DFT results

We ran r²SCAN+rVV10 with HSE06 band edges on the fcc Pt(100)/tetragonal ZnGa2Te4(100) interface (remark: this method failed a lab check: a barrier's change between two metals on one substrate) and found that its electron barrier is 1.32 eV and its hole barrier is 0.22 eV.
When orthorhombic LaAu (space group Pnma, orthorhombic) is calculated with optB88-vdW, the energy of formation is -0.90 eV per atom.
When orthorhombic In2HfO5 (space group Pnma, orthorhombic) is calculated with r²SCAN (remark: without LO-TO splitting), the top optical phonon is 827 cm⁻¹.
We ran r²SCAN+rVV10 on trigonal Sr2CaSb2 (space group P-3m1, trigonal) and found that its shear modulus is 14.6 GPa, its Young's modulus is 38.5 GPa, its Poisson ratio is 0.31, its density is 4.19 g/cm³, its hydrostatic bulk modulus is 34.0 GPa and its universal anisotropy index is 1.7.
When rhombohedral CsTlB2I8 (space group R-3, rhombohedral) is calculated with r²SCAN+rVV10, the energy above hull is 40 meV/atom, the cohesive energy is 2.76 eV/atom, the density is 4.86 g/cm³ and the formation energy with spin-orbit coupling is -0.452 eV/atom.
When SnS2 (space group P63/mmc) is calculated with r²SCAN+D3(BJ), the volume is 22.7 Å³ per atom.
When MnPtGa (space group P-62m) is calculated with r²SCAN, the field gradient Vzz (Mn) is -1.96 ×10²¹ V/m², the field gradient's asymmetry (Mn) is 0.21, the quadrupole coupling size (Mn) is 15.6 MHz, the highest NQR line (Mn) is 4.65 MHz, the field gradient Vzz (Ga) is 7.07 ×10²¹ V/m² and the field gradient's asymmetry (Ga) is 0.13.
We ran HSE on the Sr 3d5/2 photoelectron line of orthorhombic Sr2Ta2O7 (space group Cmcm, orthorhombic) and found that its binding energy from the valence band top is 129.55 eV.
When rhombohedral La8SiBi3Te4 (space group R-3m, rhombohedral) is calculated with r²SCAN+rVV10, the states at Fermi level with spin-orbit coupling is 0.45 per eV per atom.
When rhombohedral MgHBr (space group R-3m, rhombohedral) is calculated with HSE, the calculated band gap is 3.46 eV.
When a tetragonal Ti3WNi2(101) slab (space group P4/mmm, tetragonal) (thickness t = 11.7 Å) is calculated with r²SCAN+rVV10, the surface energy is 2.93 J/m².
We ran r²SCAN on La2Pd3ZnSn4 (space group C222) and found that its density of states within about 0.4 eV of the Fermi level is 0.414 states/eV per atom.
As measured, YN (Fm-3m) has a formation enthalpy of -71.5 kcal/mol, or -1.55 eV/atom (fcc, 298 K). When rock-salt YN (space group Fm-3m, cubic) is calculated with r²SCAN, the energy of formation is -1.96 eV per atom.
When hexagonal Y3Rh2AuZn3 (space group P-62m, hexagonal) is calculated with r²SCAN, the shear modulus is 35.8 GPa, the Young's modulus is 96.2 GPa, the Poisson ratio is 0.34, the density is 8.25 g/cm³, the hydrostatic bulk modulus is 101 GPa and the universal anisotropy index is 0.16.
When TiVC2 (space group P63/mmc) is calculated with r²SCAN, the magnetisation is 0.19 T and the spin polarisation at Fermi level is 37 %.
We ran r²SCAN+rVV10 on rhombohedral In2Sb3 (space group R-3m, rhombohedral) and found that its states at the Fermi level is 0.38 per eV per atom.
When C_O in trigonal Ba5Ta4O15 (space group P-3m1, trigonal) (Wyckoff site 3e at 0.5, 0, 0, growth conditions giving the lowest defect formation energy) is calculated with r²SCAN with HSE06 band edges (remark: further charges may be stable), the formation energy with Fermi level at valence band top (charge 0) is 3.93 eV and the formation energy with Fermi level at valence band top (charge -1) is 6.54 eV.
We ran r²SCAN on a randomly mixed alloy of Ni0.5W1.5B (space group I4/mcm, tetragonal) (remark: The cell didn't keep the structure that is given, since the atoms of one kind of site moved 0.15 Å together, so its values are those of a distorted form) and found that its volume is 11.5 Å³ per atom.
We ran r²SCAN on orthorhombic Pd2Si (space group Pnma, orthorhombic) and found that its mean phonon frequency (Pd) is 138 cm-1 and its mean phonon frequency (Si) is 295 cm-1.
When hexagonal Zr3Pt2In3 (space group P-62m, hexagonal) is calculated with r²SCAN, the states at Fermi level with spin-orbit coupling is 0.49 per eV per atom.
We ran r²SCAN+rVV10 on a self-trapped hole (STH) in monoclinic CdSnSbP (space group Cc, monoclinic) (remark: no self-trapped carrier was found) and found that its trapping energy is 0.00 eV.
When orthorhombic BaSm2Se4 (space group Pnma, orthorhombic) is calculated with r²SCAN+rVV10, the electron density of states mass is 0.57 m_e, the effective density of conduction states at 300 K is 1.1e+19 per cm³, the distance to the next conduction band is 0.22 eV, the hole mass is 0.79 m_e, the hole density of states mass is 1.1 m_e and the effective density of valence states at 300 K is 3.1e+19 per cm³.
When tetragonal Ti2CoCu (space group P4/mmm, tetragonal) is calculated with r²SCAN, the absorption of a small sphere in water (400 to 700 nm) is 12 μm²/μm³ and the absorption of a small sphere in water (700 to 1350 nm) is 7.8 μm²/μm³.
We ran r²SCAN with HSE06 band edges on interstitial H in CuScS2 (space group P3m1) and found that its transition level above valence band (+1/-1) is 1.14 eV and its transition level below conduction band (+1/-1) is 0.76 eV.
We ran r²SCAN on tetragonal ZnIn4Ga (space group I422, tetragonal) and found that its resistivity times mean free path along worst axis is 9.26 ×10⁻¹⁶ Ω m².
We ran r²SCAN shifted to the HSE06 gap + SOC on rhombohedral FrICl6 (space group R-3m, rhombohedral) and found that its refractive index at long wavelengths is 2.21, its electronic permittivity is 4.90, its refractive index at 589 nm is 2.51, its birefringence at long wavelengths is 0.057, its birefringence at 589 nm is 0.073 and its onset of direct absorption at 1 per μm is 2.48 eV.
We ran r²SCAN on Li2Si2O5 (space group Ccc2) (at 300 K) and found that its frequency below which heat is carried (50%) is 67 cm-1 and its frequency below which heat is carried (90%) is 271 cm-1.
We ran r²SCAN on amorphous Se-Sb-Te-Ge (35 at.% Sb, 10 at.% Te and 8 at.% Ge, balance Se) (remark: a learned potential made the glass) and found that its static dielectric constant is 22.4.
When In_Ti in amorphous TiO2 (mean across sites) is calculated with r²SCAN (remark: the same calculation in HSE06 failed its lab check; a learned potential made the glass), the transition level above valence band (0/-1) is 0.51 eV, the transition level above valence band (-1/-2) is 3.04 eV, the transition level above valence band (-2/-3) is 2.92 eV and the transition level above valence band (-1/-3) is 2.98 eV.
We ran r²SCAN+U+rVV10 on trigonal MoOF (space group P3m1, trigonal) and found that its electron mass (in the ab plane) is 2.4 m_e and its electron mass (along c) is 44 m_e.
In experiments on BaSe3 (P-421m), the band gap is 1.6 eV (powder, optical absorption edge). We ran HSE on tetragonal BaSe3 (space group P-42_1m, tetragonal) and found that its calculated band gap is 1.91 eV.
We ran HSE on double perovskite Ca2InNbO6 and found that its calculated band gap is 5.08 eV.